Formula	Space group	Theory	Result	experiment
hexagonal CaO	P6₃/mmc	PBEsol	lowest ω_opt(Γ) (< 0 if imaginary) 182.7 cm-1; average linear CTE at 300 K 13.08 ppm/K; linear thermal expansivity normal to the c-axis at 300 K 13.36 ppm/K; linear thermal expansion coefficient parallel to the c axis at 300 K 12.51 ppm/K; Grüneisen parameter at 300 K 1.672; heat capacity at 300 K under constant pressure 43.02 J/(mol K)	CaO (Fm-3m): linear thermal expansion coefficient = 12.6 10⁻⁶/K (294 to 811 K), linear thermal expansion coefficient = 13 10⁻⁶/K (ceramic, 298 to 673 K, 96.3% dense), Grüneisen parameter = 1.19, heat capacity = 42.049 J/(mol K) (single crystal, 298.15 K); CaO (NaCl type, Fm-3m): linear thermal expansion coefficient = 13.6 10⁻⁶/K (mean coefficient on heating, labelled alpha-1000)
Ge	P42/mnm	r2SCAN	lowest ω_opt(Γ) (< 0 if imaginary) 52.98 cm-1; average linear CTE at 300 K 5.876 ppm/K; Grüneisen parameter at 300 K 0.710; heat capacity at 300 K under constant pressure 23.19 J/(mol K); entropy at 298.15 K 32.05 J/(mol K)	Ge (Fd-3m): Grüneisen parameter = 0.7 (single crystal, from expansion and compressibility), heat capacity = 23.4 J/(mol K) (293 K, listed as c_v), standard entropy = 31.1 J/(mol K) (298.15 K, evaluated compilation); Ge (diamond cubic, Fd-3m): linear thermal expansion coefficient = 6 10⁻⁶/K (300 K)